How well do first-principles methods describe hcp Sc?

C13. Calculations give 28.21 GPa with PBE, 29.1 GPa with PBE+D3, 33.6 GPa with LDA, 30.4 GPa with optB88-vdW, 29.8 GPa with PBEsol, 29.3 GPa with vdW-DF-cx, 28.6 GPa with BLYP, 17.9 GPa with r2SCANh, 24.8 GPa with MS2, 18 GPa with HSE06, 29.7 GPa with rev-vdW-DF2, 17.6 GPa with PBE0, 36.5 GPa with revPBE and 28.62 GPa with r2SCAN. Measurements give 29.4 GPa (295 K, measured values compiled by Hearmon) and 29.5 GPa (single crystal, 300 K).

C66. Calculations give 31.3 GPa with B3LYP, 33.6 GPa with vdW-DF-cx, 37 GPa with LDA, 34.4 GPa with HSE06, 38 GPa with PBE0, 33.2 GPa with r2SCAN+rVV10, 36.4 GPa with r2SCANh, 30.1 GPa with vdW-DF2, 32.2 GPa with rVV10, 34.5 GPa with PBE+D3, 30.3 GPa with BLYP, 31.5 GPa with PBE, 32.6 GPa with optB88-vdW and 34.2 GPa with PBEsol. Experiment gives 29.8 GPa (hcp, 300 K).

Entropy at 300 K. Calculations give 34.72 J/(K mol Sc) with PET-OMAD-S (machine-learned potential), 34.01 J/(K mol Sc) with PBEsol and 34.3 J/(K mol Sc) with r2SCAN. In the lab it is 8.28 cal/(mol K) (standard entropy, α, 298 K), 34.64 J/(mol K) (standard entropy, hexagonal, 298.15 K), 35 J/(mol K) (standard entropy, hexagonal) and 34.76 J/(mol K) (standard entropy, 298 K).